PET-OMat-S (machine-learned potential) run on Co3Zn2Sn (space group P-3m1, #164) finished: ΔEf = -0.02 eV per atom
r2SCAN meta-GGA run on Sc5CAs2 (space group Pbam, #55) finished: unscreened plasma energy of the conduction electrons = 2.13 eV, minimum unscreened plasma energy over polarizations = 1.46 eV, lowest plasmon energy = 16.87 eV, percentage of solar radiation absorbed by an opaque slab = 57 %, visible light transmission (VLT) through a 10 nm film = 50 %, width of the photon-energy range with hyperbolic dispersion = 0.00 eV
r2SCAN meta-GGA run on TaRhGe (space group P-6m2, #187) finished: density of states at the Fermi level with spin-orbit coupling = 0.23 per eV per atom
r2SCAN+rVV10 run on C4H6BCrF5N2 (space group C2/c) finished: average volume per atom = 10.7 A^3/atom [expt.: volume 12.16 Å³/atom (300 K, diffraction)]